First-principles data

HSE06 run on Cd₂ZnS₃ in Imm2, No. 44 finished: calculated band gap = 2.4 eV
r2SCAN run on TaNb₁₂Sb₃ in Pmmm, No. 47 finished: calculated band gap = 0.0 eV
PBEsol+SOC run on FeCo2Ga in P4/mmm finished: calculated band gap = 0.0 eV; vs experiment: FeCo2Ga (Fm-3m): band gap = 0 eV (metallic, no gap)
HSE06 run on K2AgNpO6 in I4/mmm finished: calculated band gap = 2.0 eV